Formula  Symmetry  Case  Theory  Remark  Result  experimental value
Li4VF7  F-43m  -  r2SCAN+U  -  shortest Li–F bond length 1.78 angstrom; shortest V–F bond length 1.96 angstrom  -
Rb2CoAuO4  Amm2  -  r2SCAN+U shifted to the HSE06 gap  -  threshold energy for direct absorption of 1 per micrometer 4.23 eV; theoretical E_onset − Eg 0.31 eV; threshold energy for direct absorption of 10 per micrometer 4.28 eV; α_direct at λ = 589 nm 0.00 per μm; ideal solar conversion efficiency of a 0.5 micron thick PV cell without phonon-assisted absorption 0.0 %  -
Cs2NaAu3(CN)6  P63/mmc  -  r²SCAN  without LO-TO splitting  highest Γ-point phonon frequency 2225 1/cm  -
tetragonal Ti2Pu2O5S2  I4/mmm, tetragonal  -  r²SCAN  -  current spin polarisation P 99 %  -
orthorhombic CaBiVO5 (calcium bismuth vanadium oxide)  Pbca, orthorhombic  -  r2SCAN+U  -  average volume per atom 15 A^3/atom  volume 14.78 Å³/atom (diffraction)
monoclinic intermetallic FeNi  C2/m, monoclinic  -  r²SCAN  -  formation energy -0.1 eV/atom  -
monoclinic intermetallic Ca3GaSn3  C2/m, monoclinic  -  r²SCAN  -  orbital-resolved DOS at EF for Ca 3d (eV⁻¹ per Ca atom) 0.32; orbital-resolved DOS at EF for Ga 4s (eV⁻¹ per Ga atom) 0.12; orbital-resolved DOS at EF for Ga 4p (eV⁻¹ per Ga atom) 0.25; orbital-resolved DOS at EF for Sn 5s (eV⁻¹ per Sn atom) 0.031; orbital-resolved DOS at EF for Sn 5p (eV⁻¹ per Sn atom) 0.29  -
orthorhombic CsCuO(100) on an orthorhombic K2PtS2(001) substrate  -  -  r2SCAN+rVV10  -  work of separation per unit area 0.43 J/m^2; minimum distance across the interface d_min 2.58 angstrom; interface dipole potential 0.55 eV  -
rhombohedral Sn3PS4F3  R3, rhombohedral  -  r²SCAN  -  occupation n_3p per S atom 4.5; VBM-referenced center of mass of the occupied S 3p partial DOS -2.28 eV; occupation n_2p per F atom 5.6; VBM-referenced center of mass of the occupied F 2p partial DOS -4.72 eV  -
orthorhombic CsK2PuCl5 (cesium potassium plutonium chloride)  Immm, orthorhombic  -  r2SCAN+rVV10  -  Pu magnetic moment 5.27 μB  -
orthorhombic Ni3GeS  Pmc21, orthorhombic  -  r²SCAN  -  Re εr at 633 nm wavelength -0.83; imaginary part of the relative permittivity at 633 nm 19  -
orthorhombic TiCr2La2BaO9  Cmmm, orthorhombic  -  r2SCAN+U  -  rigidity modulus 116 GPa; modulus of elasticity 290 GPa; Poisson's coefficient ν 0.25; volumetric mass density 6.54 g/cc; B 191 GPa; AU 0.02  -
monoclinic SrPb2MnCl8 (strontium lead manganese chloride)  P2/m, monoclinic  -  r2SCAN+U+rVV10  -  total magnetic moment per atom 0.0 Bohr magnetons per atom  -
rhombohedral intermetallic MgIr4Ga3  R-3m, rhombohedral  -  r²SCAN  -  average volume per atom 14 A^3/atom  -
LaAuOS  Cmme  -  r²SCAN  -  formation energy -2.2 eV/atom  -
rhombohedral LaCoO3 (lanthanum cobalt oxide)  R-3c, rhombohedral  -  r2SCAN+U  -  hull distance 0.0 meV per atom; volumetric mass density 7.31 g/cc  density 7280 kg/m³, or 7.28 g/cm³ (298 K, from lattice constants)
orthorhombic RuSb2(110) covered by cubic AlAs(110)  -  -  r2SCAN+rVV10 with HSE06 band edges  -  valence band offset ΔEv (positive if lower in RuSb2) -0.431 eV; conduction band offset ΔEc (positive if lower in RuSb2) 1.03 eV  -
FrNa2AsO4  I-42m  -  r²SCAN  -  minimum optical phonon frequency ω_min at the Γ point (imaginary modes negative) 70.13 1/cm; mean clamped-ion dielectric constant 2.706; n_avg (long-wavelength limit, mean over directions) 1.645; Δn (ne − no) 0.006  -
tetragonal ordered Cs0.5Rb0.5InPb  P4mm, tetragonal  -  HSE06  -  theoretical band gap Eg 0.0 eV  -
orthorhombic MgGaCrS4 (magnesium gallium chromium sulfide)  Imma, orthorhombic  at 300 K  r²SCAN  -  phonon frequency at 50% of cumulative κ_lat (grain size 100 nm) 68 1/cm; phonon frequency at 90% of cumulative κ_lat (grain size 100 nm) 230 1/cm  -
hexagonal ScZrN (scandium zirconium nitride)  P-6m2, hexagonal  +1.5% biaxial strain in the (11-20) plane, other dimensions held  HSE06  without LO-TO splitting  highest Γ-point phonon frequency 546 1/cm  -
CaTi(PO4)2  C2/m  electrons  r2SCAN + SOC  -  thermopower S with 1e+18 carriers/cm³ at 300 K -735 μV/K; thermopower S with 1e+19 carriers/cm³ at 300 K -537 μV/K; thermopower S with 1e+20 carriers/cm³ at 300 K -340 μV/K; thermopower S with 1e+21 carriers/cm³ at 300 K -146 μV/K  -
monoclinic Y7ScO12 (yttrium scandium oxide)  C2/c, monoclinic  -  r²SCAN  -  mass-specific heat capacity at 300 K 0.472 J/g·K  -
BS  P-3m1  -  r2SCAN+rVV10  -  in-plane (ab) electron effective mass 0.37 m_e; me*[001] 0.99 m_e  -